DFT results

orthorhombic TaV2Pt (space group #40) by r2SCAN (remark: metallic, and in good metals electrons carry most of the heat) → bulk modulus divided by modulus of rigidity 1.94, P-wave velocity VP 5.29 km s⁻¹, S-wave velocity VS 2.92 km s⁻¹, vm 3.26 km s⁻¹, Debye temperature TD 393 K, minimal lattice thermal conductivity (k_min) 1.0 W/mK
orthorhombic CaPd2SbH (space group #63) by r2SCAN → Im ε_inter at ħω = 0.5 eV 21, Im ε_inter at ħω = 0.75 eV 17, Im ε_inter at ħω = 1 eV 16, Im ε_inter at ħω = 1.25 eV 12, Im ε_inter at ħω = 1.5 eV 8.2, Im ε_inter at ħω = 2 eV 8.1
Hf9W4Se (space group P63/mmc) by r2SCAN → magnetization M 0.00 Bohr magnetons per atom
rhombohedral Sr3Bi2S4Te2 (space group #166) by rVV10 → lowest zone-centre optic mode frequency (negative when imaginary) 22.42 cm^-1
largely disordered Mg3Ta/a-HfO2 stack, with 2 O/nm² at the interface by r2SCAN (remark: a learned potential made the glass) → vacuum work function of the separated metal slab 3.652 eV, work of adhesion Wad for rigid separation 2.636 J/m2
orthorhombic BaTm2NiO5 (space group #71), at a temperature of 300 K by r2SCAN+U → third-order force as a percentage of the second-order force for classical thermal displacements 14, four-phonon scattering as a percentage of all scattering of heat-carrying phonons 10, tunnelling contribution as a percentage of thermal conductivity 13
monoclinic Y2PtAg (space group #11) by r2SCAN → Im ε_inter at ħω = 0.5 eV 65, Im ε_inter at ħω = 0.75 eV 55, Im ε_inter at ħω = 1 eV 37, Im ε_inter at ħω = 1.25 eV 27, Im ε_inter at ħω = 1.5 eV 18, Im ε_inter at ħω = 2 eV 9.3
monoclinic Ca3Zr2SnN6 (space group #12), at a temperature of 300 K by r2SCAN → third-order force as a percentage of the second-order force for classical thermal displacements 13, four-phonon scattering as a percentage of all scattering of heat-carrying phonons 7, tunnelling contribution as a percentage of thermal conductivity 7
BiVO4 (11-1) [C2/c] covered by B6As (01-12) [R-3m] by r2SCAN+rVV10 with HSE06 band edges → valence band offset of B6As with respect to BiVO4 1.32 eV, conduction band offset of B6As with respect to BiVO4 1.58 eV
CaCu9In2 (space group R-3m) by r2SCAN → absorption cross section per particle volume (C_abs/V) for a small sphere immersed in water, 400 to 700 nm 19 μm²/μm³, absorption cross section per particle volume (C_abs/V) for a small sphere immersed in water, 700 to 1350 nm 2.8 μm²/μm³
orthorhombic Sr3In2As4 (space group #58), at a temperature of 300 K by r2SCAN+rVV10 → third-order force as a percentage of the second-order force for classical thermal displacements 20, four-phonon scattering as a percentage of all scattering of heat-carrying phonons 8, tunnelling contribution as a percentage of thermal conductivity 7
triclinic Ba7Cr(BO3)6 (space group #2) by r2SCAN+U (remark: without LO-TO splitting) → top zone-centre optical mode 1316 cm^-1
FeCm2SbO7 (space group Imma) by HSE06 → maximum magnitude of the sphere-integrated Cm moment 6.36 Bohr magnetons, maximum magnitude of the atomic-sphere moment μ(Fe) 4.08 Bohr magnetons
cubic titanium orthosilicate (space group #216), aluminum incorporated on the titanium sublattice (Al_Ti) by DD-RSH-CAM (remark: further charges may be stable) → (−1/0) level relative to the valence band maximum 3.47 eV, (−1/0) level's depth below the conduction band minimum 6.01 eV
beta-MoO3 (space group P21/c), electrons by HSE06 with spin–orbit coupling → thermoelectric power (TEP) at 900 K with doping of 1e+18 per cubic centimetre -730 μV K⁻¹, thermoelectric power (TEP) at 900 K with doping of 1e+19 per cubic centimetre -532 μV K⁻¹, thermoelectric power (TEP) at 900 K with doping of 1e+20 per cubic centimetre -334 μV K⁻¹, thermoelectric power (TEP) at 900 K with doping of 1e+21 per cubic centimetre -140 μV K⁻¹
orthorhombic Na2LiI3 (space group #71) by r2SCAN+rVV10 → effective mass of electrons along the crystallographic b axis 0.29 m_e, electron mass parallel to the c-axis 0.29 m_e, me*[100] 0.30 m_e
hexagonal MgNi3Ge2 (space group #194) by r2SCAN → principal component of the electric field gradient at the magnesium site -0.22 ×10²¹ V/m², electric field gradient asymmetry η at the magnesium nucleus 0.00, Mg quadrupolar coupling constant CQ (absolute value) 1.05 MHz, highest-frequency Mg NQR line 0.316 MHz, principal component of the electric field gradient at the germanium site 9.55 ×10²¹ V/m², electric field gradient asymmetry η at the germanium nucleus 0.00
monoclinic Li3Rh2NpSe6 (space group #12) by r2SCAN → CBM effective mass 1.10 m_e
orthorhombic Li2Ga2GeS6 (space group #43), electrons in the conduction band by HSE06 with spin–orbit coupling → thermoelectric power (TEP) at 300 K with doping of 1e+18 per cubic centimetre -602 μV K⁻¹, thermoelectric power (TEP) at 300 K with doping of 1e+19 per cubic centimetre -405 μV K⁻¹, thermoelectric power (TEP) at 300 K with doping of 1e+20 per cubic centimetre -218 μV K⁻¹, thermoelectric power (TEP) at 300 K with doping of 1e+21 per cubic centimetre -58 μV K⁻¹
hexagonal Ta4VS8 (space group #194) by r2SCAN → V-projected spin moment magnitude from a calculation with spin-orbit coupling 1.83 Bohr magnetons
orthorhombic Cs2RhO3 (space group #63) by r2SCAN+rVV10 → valence-band separation Ev1 − Ev2 within the VBM spin channel 0.28 eV
monoclinic RhZn (space group #12) by r2SCAN → real permittivity ε′ at 633 nm -5.8, absorptive part ε2 of the complex permittivity for 633 nm light 28
monoclinic Li2Sr4Al2Ta2ON8 (space group #14) by r2SCAN → effective mass of electrons at an angle of 13° to the normal of the ab plane 0.41 m_e, effective mass of electrons at an angle of 13° to the crystallographic a axis 0.56 m_e, effective mass of electrons along the crystallographic b axis 0.57 m_e
hexagonal diiron phosphide (space group #189) by vdW-DF3-opt2 → average volume per atom 10.8 A^3/atom [experiment: volume 10.77 Å³/atom (diffraction)]
trigonal TiMoN (space group #157) by PBEsol → lowest zone-centre optic mode frequency (negative when imaginary) 167.7 cm^-1, phonon-limited basal-plane resistivity at 300 K 54.32 uOhm cm, ρph(300 K) along c 30.43 uOhm cm, dimensionless electron–phonon coupling λel-ph 0.396, electron MFP at 300 K 4.014 nm
orthorhombic Ra2LuMoO6 (space group #71) by r2SCAN+U → effective mass of electrons along the crystallographic b axis 0.63 m_e, me*[100] 0.68 m_e, electron mass parallel to the c-axis 5.5 m_e
orthorhombic Co3VSe2S2 (space group #35) by r2SCAN → B0 41 GPa
PrYbSe3 (space group Cmcm), (021) surface, ending in half a plane of Yb over Se by r2SCAN+rVV10 → workfunction 6.12 eV
monoclinic Sc2YAlN4 (space group #8) by PBEsol → B0 184 GPa
Ag5SF2 (space group Cm) by r2SCAN → absorption cross section per particle volume (C_abs/V) for a small sphere immersed in water, 400 to 700 nm 20 μm²/μm³, absorption cross section per particle volume (C_abs/V) for a small sphere immersed in water, 700 to 1350 nm 8.8 μm²/μm³
rhombohedral K3La3PaS8 (space group #166) by r2SCAN+rVV10 → average partial charge on potassium by Bader partitioning 0.82 e, average partial charge on lanthanum by Bader partitioning 1.93 e, average partial charge on protactinium by Bader partitioning 2.23 e, average partial charge on sulfur by Bader partitioning -1.31 e
orthorhombic Ru5Ga6 (space group #71) by r2SCAN → Im ε_inter at ħω = 3 eV 12, Im ε_inter at ħω = 5 eV 6.3